r²SCAN gives Mg (Pm-3n) a density of 1.75 g/cm³, a cohesive energy of 1.66 eV/atom and a states at Fermi level of 0.296 per eV per atom. When Mg (P63/mmc) is measured, the cohesive energy is 35.6 kcal/mol (298 K). When Mg (phase not stated) is measured, the density is 1.74 g/cm³ (hexagonal).
G₀W₀@r2SCAN predicts that delafossite AgCrO2 (R-3m) (start: r²SCAN) has a band gap by G0W0 from r2SCAN of 2.38 eV, a least direct gap within one spin by G0W0 from r2SCAN of 2.54 eV, a splitting of the conduction edge between the spins by G0W0 from r2SCAN of 0.00 eV and a splitting of the valence edge between the spins by G0W0 from r2SCAN of 0.00 eV. In experiments on it, the band gap is 1.68 eV.
r2SCAN+rVV10 gives In2 Sn1 Te4 (I422) a formation energy of -0.30 eV per atom.
r²SCAN gives titanium(IV) oxide (Cmmm) a density of 3.71 g/cm³, an energy above competing phases of 106 meV/atom and a cohesive energy of 6.68 eV/atom. Experiment gives TiO2 (phase not stated) a density of 4.25 g/cm³ (theoretical density) and a cohesive energy of 1913 kJ/mol (enthalpy of atomisation at 298.15 K).
r2SCAN+rVV10 gives K1 Nb1 O6 Pb1 Tc1 (P4/nmm) a formation energy of -2.20 eV per atom.
GGA-PBE predicts that In1 Pt1 Sc1 (P-62m) has a density of 9.91 g/cm³, an energy above competing phases of -37 meV/atom, a cohesive energy of 4.90 eV/atom and a states at Fermi level of 0.83 per eV per atom.
r2SCAN+rVV10 gives Fe2 H6 N2 O3 (P-1) a density of 2.54 g/cm³, an energy above competing phases of 85 meV/atom and a cohesive energy of 4.04 eV/atom.
rev-vdW-DF2 predicts that C2 Ta1 Zr1 (P4/mmm) (superlattice, 1/1 stacking) has a Drude plasma energy (mean over directions) of 6.280 eV, a Drude plasma energy (in the basal plane) of 6.159 eV, a Drude plasma energy (along c) of 6.516 eV, a resistivity times mean free path, ρλ (mean over directions) of 9.970 10⁻¹⁶ Ω m², a resistivity times mean free path, ρλ (in the basal plane) of 10.33 10⁻¹⁶ Ω m² and a resistivity times mean free path, ρλ (along c) of 9.313 10⁻¹⁶ Ω m².
GGA-PBE predicts that ordered In0.5Al0.5N (R3m) (+3% biaxial strain in (0001), no Poisson relaxation) has a hole mass (harmonic mean over directions) of 0.293 m_e.
GGA-PBE predicts that Cs5 Cu1 O3 (P4/mmm) has a magnetic moment of 0.00 μB per atom.
the learned potential PET-OMATPES, at its own relaxed structure and not DFT's gives Ga1 Mn2 Ni2 Sb1 (P4/nmm) a volume in a learned potential, at its own relaxed structure of 14.24 Å³ per atom, a formation energy in a learned potential, at its own relaxed structures of -0.236 eV per atom and an energy above rivals in a learned potential, at its own relaxed structures of 183 meV per atom.
GGA-PBEsol gives Li2AgPb (F-43m) (remark: without LO-TO splitting) a highest zone-center phonon of 317 cm⁻¹.
rev-vdW-DF2 gives 1T-TaSe2 (P-3m1) (-2.25% biaxial strain in the (0001) plane, other dimensions held) a lowest optical phonon at the zone centre (negative if imaginary) of 154.3 cm⁻¹.
MACE-MPA-0 (machine-learned potential) predicts that ordered Hf0.5Ti0.5C (P4/nmm) has a formation energy of -0.89 eV per atom.
GGA-PBE gives B1 Si1 V1 (Cmcm) a density of 4.92 g/cm³, a cohesive energy of 5.98 eV/atom and a states at Fermi level of 0.22 per eV per atom.
LDA predicts that L10 PdAu (remark: doubtful) has a density of states within about 0.4 eV of the Fermi level of 0.964 states/eV per atom.
r²SCAN predicts that palladium monohydride (P42/mmc) has a calculated band gap of 0.00 eV. Experimentally, PdH (Fm-3m) has a band gap of 0 eV (a metal, no gap).
GGA-PBE gives F4 H3 O1 Y1 (Cc) a density of 3.22 g/cm³, an energy above competing phases of 65 meV/atom and a cohesive energy of 4.57 eV/atom.
HSE predicts that CdFeO3 (R-3) has a calculated least direct gap of 1.82 eV and a density of 6.83 g/cm³.
r2SCAN+U gives Mn1 O6 Pt3 (Cmmm) a formation energy of -1.04 eV per atom.
vdW-DF-cx gives Hf1 O1 Se1 (P4/nmm) a volume of 14.5 Å³ per atom.
r2SCAN+rVV10 predicts that zincblende cadmium(II) selenide (F-43m) has a formation energy of -0.73 eV per atom. Experimentally, CdSe (α, P63mc) has a formation enthalpy of -141.9 kJ/mol, or -0.7353 eV/atom (298.15 K, from vapour pressure at 813-1013 K, Knudsen effusion).
r2SCANh predicts that Ge2 Mg1 O7 Sr2 (P-421m) has a calculated band gap of 5.31 eV.
r²SCAN predicts that Cu1 Na1 O1 (P63/mmc) has a magnetic moment of 0.00 μB per atom.